| Formula | Space group | Case | Method | Cell volume per atom [Å^3/atom] | measured |
|---|---|---|---|---|---|
| Ru-Pd-Al compound Ru2PdAl2 | #42 | - | r2SCAN+rVV10 | 14 | - |
| C5H4N2O3Se2 | P-1 | at 1.5 GPa | r2SCAN+D3(BJ) | 11 | - |
| copper silver chloride Cu3AgCl4 | #121 | biaxial ε_∥ = -1.6%, (001) plane | GFN1-xTB (tight binding) | 22 | - |
| CaAuSi3 | I4mm | - | WC | 18 | - |
| uranium cobalt sulfide U2CoS5 | #15 | biaxial ε_∥ = +4.5%, (001) plane | PET-OMat-S (machine-learned potential) | 20 | - |
| La-Mg-Ni compound La4MgNi | #216 | - | DFT (r2SCAN) | 30 | - |
| sodium iron molybdenum oxide NaFe2Mo3O12 | #2 | - | r2SCAN+U | 14 | volume = 14.33 Å³/atom (293 K, diffraction) |
| cesium nickel sulfide CsNiS2 | #166 | - | DFT (PBEsol) | 21 | - |